DFT results

[DFT (LDA)] Ca2 Pd1 (I4/mcm, tetragonal): density of states within about 0.2 eV of the Fermi level = 0.564 states/eV per atom
[DFT-PBEsol] Sr2Mn2OSe2F2 (I4/mmm), no spin: density of states within about 0.2 eV of the Fermi level = 0.850 states/eV per atom, energy relative to the ferromagnetic start = 663.4 meV per Mn atom
[DFT-r2SCAN] Ti2GaC MAX phase, +2.4% uniaxial strain along [0001], other dimensions held: density of states within about 0.2 eV of the Fermi level = 0.322 states/eV per atom, energy relative to the unstrained cell = 6.551 meV/atom, uniaxial stress, positive in tension = 6.452 GPa
[DFT-HSE06] LaRuP (P4/nmm): density of states within about 0.2 eV of the Fermi level = 0.235 states/eV per atom
[DFT-HSE06] orthorhombic Ti3Sn, at 12 GPa: density of states within about 0.2 eV of the Fermi level = 0.546 states/eV per atom
[SCAN+rVV10] Al3 Ga1 N2 Sb2 (P-4m2, tetragonal): density of states within about 0.2 eV of the Fermi level = 0.205 states/eV per atom
[DFT-r2SCAN] Ga1 Ni4 Pt4 (100) (I4/mmm, tetragonal), 7.8 Å film: density of states within about 0.2 eV of the Fermi level = 0.830 states/eV per atom, spin polarisation near the Fermi level = -56.94 %, largest spin moment on one atom = 0.855 μB
[mBEEF] Cu1 Sb3 Ti2 (P-4m2, tetragonal): density of states within about 0.2 eV of the Fermi level = 0.733 states/eV per atom
[OFR2] LaPtSn2Si (I4mm), on the lattice of LaPtGe2Si: density of states within about 0.2 eV of the Fermi level = 0.276 states/eV per atom
[WC] ZrPtNi4 (F-43m): density of states within about 0.2 eV of the Fermi level = 1.069 states/eV per atom
[r2SCAN+rVV10] N1 O1 V6 (R-3, rhombohedral), on the lattice of Ti6NO: density of states within about 0.2 eV of the Fermi level = 1.114 states/eV per atom
[r2SCAN+rVV10] Al1 Cu1 Ni4 P1 (P4/mmm, tetragonal), on the lattice of PdNi4AlP: density of states within about 0.2 eV of the Fermi level = 0.421 states/eV per atom
[DFT-PBEsol] Ni1 Ti2, film with its surfaces parallel to the (101) planes, about 14 Å thick ({310} on the underlying cubic axes): density of states within about 0.2 eV of the Fermi level = 0.972 states/eV per atom
[LAK] Nb1 Pt1 S6 Sn1 (P3m1, trigonal): density of states within about 0.2 eV of the Fermi level = 0.256 states/eV per atom
[r2SCAN+rVV10] cubic LaFeO3 (Pm-3m, cubic): density of states within about 0.2 eV of the Fermi level = 0.309 states/eV per atom, spin polarisation near the Fermi level = -37.44 %, largest spin moment on one atom = 3.479 μB [experiment: LaFeO3 (Pnma): ordered moment = 4.65 μB (for Fe, 43 K, neutron powder diffraction)]
[DFT-r2SCAN] Pb1 Si1 Sn2 (I-42d, tetragonal), +1% uniaxial strain along [110]: density of states within about 0.2 eV of the Fermi level = 0.046 states/eV per atom, energy relative to the unstrained cell = 0.681 meV/atom, uniaxial stress, positive in tension = 0.666 GPa
[vdW-DF] Se1 Ta2 (P4/nmm, tetragonal), -2% biaxial strain in the (001) plane: density of states within about 0.2 eV of the Fermi level = 0.684 states/eV per atom
[DFT-PBEsol] Mn1 Sc1 Si1 (001) (P4/nmm, tetragonal), 13.3 Å film: density of states within about 0.2 eV of the Fermi level = 0.635 states/eV per atom, spin polarisation near the Fermi level = -16.90 %, largest spin moment on one atom = 1.904 μB
[TASK] TaSiSb (P4/nmm): density of states within about 0.2 eV of the Fermi level = 0.169 states/eV per atom
[WC] Hf1 Te1 (P-6m2, hexagonal), at 2 GPa: density of states within about 0.2 eV of the Fermi level = 0.128 states/eV per atom
[r2SCAN+SOC] B3 Re1 (R-3m, rhombohedral): density of states within about 0.2 eV of the Fermi level = 0.315 states/eV per atom
[r2SCAN+D3(BJ)-ATM] Ca1 Cu2 Ge1 Si1 (I4mm, tetragonal): density of states within about 0.2 eV of the Fermi level = 0.290 states/eV per atom
[DFT-r2SCAN] C1 Mn2 Si2 Ti2 (I4/mmm, tetragonal): density of states within about 0.2 eV of the Fermi level = 0.617 states/eV per atom, spin polarisation near the Fermi level = 5.34 %, largest spin moment on one atom = 1.508 μB
[DFT (LDA)] Ba2NbMoO6 (Fm-3m) (remark: not the ground state): density of states within about 0.2 eV of the Fermi level = 0.369 states/eV per atom, largest spin moment on one atom = 0.053 μB